We ran HSE06 + spin-orbit coupling on electron carriers in CuLaCaSe2S in #63 and found that its Seebeck coefficient S at room temperature and doping concentration 1e+18 cm⁻³ is -452 μV/K, its Seebeck coefficient S at room temperature and doping concentration 1e+19 cm⁻³ is -258 μV/K, its Seebeck coefficient S at room temperature and doping concentration 1e+20 cm⁻³ is -95 μV/K and its Seebeck coefficient S at room temperature and doping concentration 1e+21 cm⁻³ is -24 μV/K.

We ran r2SCAN+DMFT on the frontier bands at 600 K with U = 2.2 eV and J = 0.19 eV, paramagnetic on Li2RhO3 in C2/m (u: 2.2, j: 0.19, bands: r2scan, kelvin: 600) and found that its paramagnetic gap from DMFT on the frontier bands is 0.0 eV and its long-lived local moment along one axis from paramagnetic DMFT on the frontier bands is 0.8 Bohr magnetons.

When VPbNaO4 in #11 is calculated with r2SCAN+rVV10, the formation energy per atom is -2.17 eV per atom.

When Bi3SbSe6 in #160 is calculated with r2SCAN+rVV10, the bulk modulus B is 34 GPa.

We ran B1WC on TlBi2O4F in #12 (lattice fixed to that of Bi2InO4F) and found that its calculated minimum vertical band gap is 2.850 eV.

When Sr2MnP3O11 in #14 is calculated with r2SCAN+U, the electric field gradient (EFG) V_zz at manganese nuclei is -2.74 ×10²¹ V/m², the EFG asymmetry parameter η at the Mn site is 0.16, the magnitude of e²qQ/h at the Mn site is 21.9 MHz and the max. NQR freq. (Mn) is 6.52 MHz.

When a crystalline Rh3Pt/a-HfO2 gate stack, with 4.5 O/nm² at the interface is calculated with DFT-r2SCAN (remark: a learned potential made the glass; this method failed its lab check), the WF_eff is 5.597 eV.

We ran DFT-HSE06 on Li on In's site in LiInSe2 in Pna21 and found that its (0/2-) thermodynamic transition level above the valence band edge is 1.38 eV and its (0/2-) thermodynamic transition level below the conduction band edge is 1.27 eV.

When Ni4Mg5Sc9 in #123 is calculated with DFT-r2SCAN, the formation energy per atom is -0.26 eV per atom.

When HfO2(001) (P42/nmc) covered by SnO2(100) (P42/mnm) is calculated with r2SCAN+rVV10 with HSE06 band edges, the VBO (film − the substrate) is 0.196 eV and the CBO (film − the substrate) is -3.26 eV.

We ran DFT-r2SCAN on GeSiC in #44 (-1.5% axial strain in the [100] direction) (remark: without LO-TO splitting) and found that its ω_max(Γ) is 696 cm⁻¹.

We ran DFT-r2SCAN on Ba2SiP2 in #14 and found that its bandgap (r2SCAN, SOC not included) is 0.55 eV.

When Ga2PAs in P-3m1 is calculated with TPSS (remark: doubtful: it includes the strain energy of another functional's geometry), the formation energy per atom is -0.02 eV per atom.

We ran DFT-r2SCAN on V6C2N in #164 and found that its V/N is 10.6 Å^3/atom.

When AlHfCo2 in #225 is calculated with DFT-r2SCAN, the net magnetic moment μ is 0.00 μB per atom. As measured, it has a saturation moment per atom of 0.205 μB.

When CaY2Zr3N6 in C2/m is calculated with DFT-r2SCAN, the light transmittance τ_v of a 10 nm layer is 92 %, the width of the energy range where the principal components of Re ε differ in sign is 0.00 eV and the average interband ε₂ between 800 and 2500 nm is 2.4.

We ran DFT-HSE06 on a random alloy of Cd0.371Mg0.629Te in F-43m and found that its calculated band gap in the presence of spin-orbit coupling is 2.34 eV and its calculated band gap bowing parameter is 0.34 eV.

We ran r2SCAN+rVV10 on SiO2(001) (I-42d) covered by SrF2(111) (Fm-3m) and found that its minimum distance across the interface d_min is 1.62 angstrom and its interface dipole is -3.47 eV.

We ran DFT-HSE06 on a Cr substitutional on vanadium in GaAgV in #129 (on 1 of 8 sublattice sites) and found that its substitution energy is 1.34 eV.

We ran DFT-r2SCAN on Sc4AsTe3 in I4/mmm and found that its wavelength of the reflectance dip is 670 nm and its R_min at the reflectivity dip is 18 %.

We ran r2SCAN+rVV10 on PbSe(100) (Fm-3m) covered by BaNb4O6(001) (P4/mmm) and found that its minimum distance across the interface d_min is 2.72 angstrom.

We ran DFT (LDA) on Li2SrS2 in #164 and found that its bulk modulus B is 51 GPa.

We ran r2SCAN+rVV10 on TmDyK2Se4 in #10 and found that its V/N is 28.0 Å^3/atom.

When PtPdCl6 in #12 is calculated with r2SCAN+rVV10, the formation energy per atom is -0.65 eV per atom.